hexagonal Zr3PdPt2In3 (#189) by r²SCAN => energy above the convex hull 0.0 meV/atom, cohesive energy per atom 5.28 eV atom⁻¹, density of states at the Fermi level 0.28 per eV per atom, γ_bare 5.94 mJ/(mol K²), ρ 10.57 g/cm^3, formation enthalpy with spin-orbit coupling -0.861 eV atom⁻¹
tetragonal TiTe4 (#124) by r2SCAN+rVV10, harmonic => ω_upper/ω_lower of the lowest phonon gap (r2SCAN, 1 if none) 1, zero-point energy (r2SCAN) 22.9 meV/atom, r2SCAN vibrational entropy at 298 K 206.5 J/(mol K)
Tl3CrNp2Te6 (C2/m) by r2SCAN+rVV10 => energy above the convex hull 48 meV/atom, cohesive energy per atom 3.75 eV atom⁻¹, density of states at the Fermi level 0.09 per eV per atom, γ_bare 2.5 mJ/(mol K²), ρ 7.92 g/cm^3, formation enthalpy with spin-orbit coupling -0.708 eV atom⁻¹
Ce2PuO4Te (P4/mmm) by r2SCAN+U => energy above the convex hull 15 meV/atom, density of states at the Fermi level 0.35 per eV per atom, γ_bare 6.56 mJ/(mol K²), ρ 8.13 g/cm^3, DOS(EF) (with SOC) 0.29 per eV per atom
rhombohedral Ag3AmSe3 (#148) by r²SCAN => energy above the convex hull 6 meV/atom, cohesive energy per atom 3.38 eV atom⁻¹, density of states at the Fermi level 0.45 per eV per atom, γ_bare 7.35 mJ/(mol K²), ρ 7.84 g/cm^3, formation enthalpy with spin-orbit coupling -0.750 eV atom⁻¹
cubic Sc4RuIr3 (#229) by r²SCAN => average linear thermal expansion coefficient at 300 K 7.594 10⁻⁶/K, overall Grueneisen parameter (T = 300 K) 1.699, constant-pressure heat capacity at 300 K 188.88 J/(mol K), entropy at 298.15 K 246.88 J/(mol K)
hexagonal La2NiCuGe2(11-20) surface (#187), 4.2 Å film by PBEsol+DMFT => electronic specific heat coefficient Cel/T 20.718 mJ/(mol K²)
trigonal CdPtSbO6 (#163) by r²SCAN => energy above the convex hull 72 meV/atom, cohesive energy per atom 4.01 eV atom⁻¹, density of states at the Fermi level 0.41 per eV per atom, γ_bare 8.73 mJ/(mol K²), ρ 7.71 g/cm^3, formation enthalpy with spin-orbit coupling -1.094 eV atom⁻¹
hexagonal Hf (#194) by r²SCAN => superconducting gap Δ 0.65 meV, relative spread of SC gap values 30 %, London penetration depth λL 60 nm, SC coherence length (ξ) 74 nm, phonon-enhanced Sommerfeld coefficient 4.3 mJ/(K² mol of formula units), DOS at EF summed over both spin channels 1.01 per eV per atom; vs measured: Hf (hex, P63/mmc): Sommerfeld coefficient = 2.16 mJ/(mol K²)
monoclinic YAlB2O6 (#15) by r2SCAN, harmonic, at constant volume => lattice specific heat at 298 K in the harmonic approximation (r2SCAN) 146 J/(mol K)
V3W3Cr (P-1) by r²SCAN => energy above the convex hull 64 meV/atom, cohesive energy per atom 5.92 eV atom⁻¹, density of states at the Fermi level 0.69 per eV per atom, γ_bare 11.41 mJ/(mol K²), ρ 12.7 g/cm^3, formation enthalpy with spin-orbit coupling 0.003 eV atom⁻¹
cubic Ta6AlGe (#200) by r²SCAN => energy above the convex hull 99 meV/atom, cohesive energy per atom 7.08 eV atom⁻¹, density of states at the Fermi level 1.33 per eV per atom, γ_bare 25.04 mJ/(mol K²), ρ 14.29 g/cm^3, formation enthalpy with spin-orbit coupling -0.185 eV atom⁻¹
Zr3Co4As4 (Pm) by r²SCAN => energy above the convex hull 78 meV/atom, cohesive energy per atom 5.00 eV atom⁻¹, density of states at the Fermi level 0.37 per eV per atom, γ_bare 9.6 mJ/(mol K²), ρ 7.61 g/cm^3
tetragonal Zr5Te4 (#87) by r²SCAN => vibrational entropy at 50 K 36.9 J/(mol K), vibrational entropy at 100 K 119.7 J/(mol K), vibrational entropy at 200 K 248.4 J/(mol K), vibrational entropy at 298 K 332.1 J/(mol K), vibrational entropy at 600 K 486.0 J/(mol K), vibrational entropy at 1000 K 599.4 J/(mol K); vs measured: standard entropy = 330 J/(mol K) (298.15 K, adiabatic calorimetry)
triclinic SnS (#2) by r2SCAN+rVV10 => vibrational entropy at 50 K 13.6 J/(mol K), vibrational entropy at 100 K 32.6 J/(mol K), vibrational entropy at 200 K 60.4 J/(mol K), vibrational entropy at 298 K 79.0 J/(mol K), vibrational entropy at 600 K 112.8 J/(mol K), vibrational entropy at 1000 K 138.2 J/(mol K); vs measured: SnS (orthorhombic, Pnma): standard entropy = 77 J/(mol K) (298 K)
SrPdZn (Pnma) by r²SCAN => energy above the convex hull 0.0 meV/atom, cohesive energy per atom 3.02 eV atom⁻¹, density of states at the Fermi level 0.37 per eV per atom, γ_bare 2.64 mJ/(mol K²), ρ 6.46 g/cm^3
trigonal Nb2SnS6 (#164) by PBEsol+DMFT => electronic specific heat coefficient Cel/T 13.887 mJ/(mol K²)
ScPtSi (Pnma) by r²SCAN => equilibrium volume at 300 K 16.73 Å³ per atom, density at 300 K 8.87 g/cm^3, static-lattice bulk modulus 157 GPa, bulk modulus K at T = 0 K 155 GPa, bulk modulus K at T = 300 K 152 GPa, heat capacity Cp at 300 K 70.2 J/(mol K)
orthorhombic Zr3AlN (#63) by r²SCAN => heat capacity per unit mass at 300 K 0.354 J g⁻¹ K⁻¹, Cel 2.0 J/(mol K)
hexagonal V4GaC2P (#187) by r²SCAN => energy above the convex hull 0.0 meV/atom, cohesive energy per atom 5.70 eV atom⁻¹, density of states at the Fermi level 0.50 per eV per atom, γ_bare 9.44 mJ/(mol K²), ρ 5.97 g/cm^3
Ti3Pd3Ge2Si (P-62m) by PBEsol+DMFT => electronic specific heat coefficient Cel/T 6.264 mJ/(mol K²)
tetragonal Ni5GaAs (#123) by r²SCAN => energy above the convex hull 0.0 meV/atom, cohesive energy per atom 4.42 eV atom⁻¹, density of states at the Fermi level 0.15 per eV per atom, γ_bare 2.45 mJ/(mol K²), ρ 8.73 g/cm^3
orthorhombic CaPt3O6 (#65) by r²SCAN => vibrational entropy at 50 K 11 J/(mol K), vibrational entropy at 100 K 43 J/(mol K), vibrational entropy at 200 K 114 J/(mol K), vibrational entropy at 298 K 178 J/(mol K), vibrational entropy at 600 K 325 J/(mol K), vibrational entropy at 1000 K 445 J/(mol K)
triclinic UNpGa (#2) by r²SCAN => energy above the convex hull 89 meV/atom, cohesive energy per atom 4.45 eV atom⁻¹, density of states at the Fermi level 1.21 per eV per atom, γ_bare 8.52 mJ/(mol K²), ρ 15.19 g/cm^3, formation enthalpy with spin-orbit coupling -0.208 eV atom⁻¹